First-principles data

formula	symmetry	method	estimated Ce³⁺ 5d→4f emission energy [eV]
TlCaI3	Cmcm	an estimate of Ce³⁺'s light (PBEsol ΔSCF and a learned potential's force constants, scaled to measurement)	3.10